Simulation summary

Calculations on La₂Pd₄Sn₃Zn (P4̄m2, no. 115) with r²SCAN yield an ε_2^inter(3 eV) of 8.2 and an ε_2^inter(5 eV) of 6.2. With r²SCAN, we obtain for N₆NpPu₂Y₃ (C2/m, no. 12) a plasma energy of 0.85 eV, a root mean square (RMS) electron velocity on the Fermi surface of 1.42 ×10⁵ m/s, a ρ_0 × λ of 143 ×10⁻¹⁶ Ω m², a lowest plasma frequency ω_p of 0.62 eV, a largest principal value of ω_p of 0.97 eV and a product of bulk resistivity and mean free path (ρ_0λ) along the optimal axis of 109 ×10⁻¹⁶ Ω m². Calculations on CuGa₃Ni₅ (P6₃/mcm, no. 193) with r²SCAN yield a spectral reflectance R(λ) at 450 nm of 38 %, a spectral reflectance R(λ) at 550 nm of 47 %, a spectral reflectance R(λ) at 633 nm of 57 % and a spectral reflectance R(λ) at 650 nm of 59 %. With r²SCAN, we obtain for CuPt₄Sb₃Sr₂ (P4̄m2, no. 115) a CIE 1976 lightness of 75, an a* (CIELAB colour) of 2, a colour coordinate b* of -1 and a C* (CIELAB color) of 2. With r2SCAN0, we obtain for wurtzite InP (P63mc) (-0.75% uniaxial strain along [1-100]) a calculated minimum direct energy gap of 2.436 eV, an E(ε) − E(0) of 0.459 meV/atom and a uniaxial stress σ (positive in tension) of -0.765 GPa. In the lab, InP (P63mc) shows a band gap of 1.42 eV (nanostructure, 300 K, photoluminescence). With r²SCAN, we obtain for arsenic on the sulfur site in S₂SeTeZn₄ (P4̄m2, no. 115) (site fraction 1/8) an a-axis length of 3.977 Å, a lattice constant c of 11.43 Å, an average of the 4 shortest interatomic distances from the doping site of 2.385 Å and a relative change in volume per atom of 0.626 %. Calculations on F-43m ZnSe(110) on P42/mnm GeO2(110) with r2SCAN+rVV10 with HSE06 band edges yield a valence band step from GeO₂ to ZnSe of 3.23 eV and a conduction band step from GeO₂ to ZnSe of 1.82 eV. With r2SCAN+U+rVV10, we obtain for I₄PuTi (C2/m, no. 12) a mean atomic volume of 37.7 A^3/atom. Calculations on germanium(II) fluoride (GeF₂) (C2/c, no. 15) with r2SCAN+rVV10 yield a Ge 4s orbital occupancy per atom of 1.7, an occupied Ge 4s band center relative to the valence band maximum of -4.14 eV, a Ge 4p orbital occupancy per atom of 1.0, an occupied Ge 4p band center relative to the valence band maximum of -3.59 eV, a F 2p orbital occupancy per atom of 5.6 and an occupied F 2p band center relative to the valence band maximum of -4.34 eV. Calculations on CuHo₂KSe₄ (Cmcm, no. 63) with r2SCAN+rVV10 (remark: 4f levels left out) yield a hull distance of 0.0 meV/atom and a ρ_calc of 6.27 g/cm3. Calculations on the (103) surface of Co2Be (I4/mmm) with r²SCAN yield an electron work function of 5.07 eV. Calculations on Ba₈InMg₂ (C2/m, no. 12) with r²SCAN yield a shortest Ba–In distance of 3.61 Å and a shortest Ba–Mg distance of 3.70 Å. With r2SCAN+U, we obtain for Bi₂GaNiO₆ (R3, no. 146) (calculated at 600 K) a lattice thermal conductivity along the a axis of 2.4 W/(m·K), a b-axis lattice thermal conductivity of 2.4 W/(m·K) and a κ_ph ∥ c of 2.3 W/(m·K). With DD-PBE0, we obtain for AsAuKRb (Amm2, no. 38) a calculated bandgap energy of 1.74 eV. With r2SCAN+rVV10, we obtain for In₀.₃₉Ga₀.₃Zn₀.₁₉Sn₀.₁₂O₁.₄₆₅ glass (remark: a learned potential made the glass) an isochoric specific heat capacity from harmonic phonons at 500 K of 0.479 kJ/(kg K) and an isochoric specific heat capacity from harmonic phonons at 600 K of 0.493 kJ/(kg K). Calculations on the (0 1 0) facet of Al₂Fe₃ (Fdd2, no. 43) (12.3 Å slab) with GGA-PBEsol (remark: doubtful: the cells may differ in a second way, such as a distortion that only some of them made, so their differences needn't come from the stated change) yield a N(E) within ~0.2 eV of E_F of 0.755 states/eV per atom, a spin polarization around the Fermi energy of -23.75 % and a largest local spin magnetic moment μ_spin of 2.284 μB. With GFN1-xTB (tight binding), we obtain for Ga4NP3 (P3m1) (+2% uniaxial strain along [1-100]) an E(ε) − E(0) of 2.476 meV/atom and a uniaxial stress σ (positive in tension) of 1.931 GPa. Calculations on the complex formed by an oxygen-site vacancy and aluminum on the yttrium site in cubic yttrium sesquioxide with HSE yield a pairing energy (positive means attraction) for E_F at midgap of 1.18 eV, a pairing energy (positive means attraction) for E_F at the CBM of 0.65 eV and a pairing energy (positive means attraction) for neutral pair from neutral constituents of 0.41 eV. Calculations on GaTa₅TeW₁₇ (I4mm, no. 107) with r²SCAN yield an area-averaged γ of the equilibrium crystal shape (ECS) of 0.47 J/m², an area fraction of the dominant facet family in the Wulff shape of 89 %, a flatness of the equilibrium crystal shape of 15.74, an equilibrium crystal shape (ECS) elongation of 1 and a particle sphericity from the Wulff construction of 0.34. With r²SCAN, we obtain for ordered In₀.₅Ga₁.₅O₃ (Cm, no. 8) (calculated at 300 K) a median mean free path (MFP) of heat-conducting phonons of 12 nm, a median velocity of the phonons responsible for heat conduction of 2.7 km s⁻¹ and a median lifetime of the phonons responsible for heat conduction of 4.6 ps. Calculations on Fr2SiF6 (Fm-3m) with r2SCAN shifted to the HSE06 gap yield a zero-frequency electronic refractive index of 1.45, an electronic part of the relative permittivity (ε_el) of 2.11, a refractive index at a wavelength of 589 nm of 1.46, a ν_d of 99, a direct absorption edge (α = 1 μm⁻¹) of 9.21 eV and a calculated blueshift of the absorption onset from the bandgap of 0.51 eV. Calculations on hexagonal gadolinium sesquioxide (P3̄m1, no. 164) with r²SCAN yield a pressure derivative of the highest mode frequency of 3.5 cm-1/GPa, a mode Grüneisen parameter of the highest-frequency phonon of 1.03, a smallest Gruneisen parameter of phonon modes at 50 cm-1 and above of 0.85 and a B of 140 GPa. When Gd2O3 (cubic C-type, Ia-3) is measured, the bulk modulus is 118 GPa (Birch-Murnaghan fit with free pressure derivative 13.9, uncertainty 21 GPa, high-pressure XRD). With r²SCAN, we obtain for MoTiZn₆ (P4/mmm, no. 123) a DOS at E_F of 0.36 per eV per atom. Calculations on NiP₂PdSr (I4̄m2, no. 119) with r²SCAN yield a wavelength of the reflectance dip of 520 nm and a minimum reflectance of the dip of 38 %. Calculations on CCoKO₇P (P1̄, no. 2) with r2SCAN+U yield a fully spin-polarised energy range at the top of the valence band of 0.10 eV and an E_CBM(opposite spin) − E_CBM of 0.45 eV. With HSE, we obtain for a strontium-site vacancy in BCaN₃Sr₂ (P4/mmm, no. 123) (remark: further charges may be stable) a (2-/-) double acceptor level above the valence band of 0.17 eV and a (2-/-) double acceptor level below the conduction band of 1.53 eV. With r²SCAN, we obtain for AsGeSc₄Te₂ (P2/m, no. 10) a N(E) within ~0.4 eV of E_F of 0.342 states/eV per atom. Calculations on LiAlO2 (I41/amd) with B3PW91 yield a calculated minimum direct energy gap of 8.658 eV. Calculations on AsBi₃Nb₃Ta (Pmm2, no. 25) with GGA-PBEsol yield a minimum optical phonon frequency ω_min at the Γ point (imaginary modes negative) of 41.89 cm-1. With r²SCAN, we obtain for CaCu6As2 (P4/mmm) a CIE 1976 lightness of 78, an a* (CIELAB colour) of -2, a colour coordinate b* of 11 and a C* (CIELAB color) of 11. Calculations on BiO₄Zr (P1̄, no. 2) with r²SCAN yield an energy of the self-trapped electron level below the conduction band edge of 1.33 eV, a stabilization energy due to electron self-trapping of 0.50 eV and a self-trapping energy of a metal- or metalloid-centered electron polaron of 0.50 eV. With r2SCAN+U+rVV10 shifted to the HSE06 gap, we obtain for Cl₄LiV (P1̄, no. 2) a zero-frequency electronic refractive index of 1.89, an electronic part of the relative permittivity (ε_el) of 3.59, a refractive index at a wavelength of 589 nm of 1.95, an optical anisotropy Δn in the long-wavelength limit of 0.178, a Δn at 589 nm of 0.229 and a direct absorption edge (α = 1 μm⁻¹) of 2.80 eV.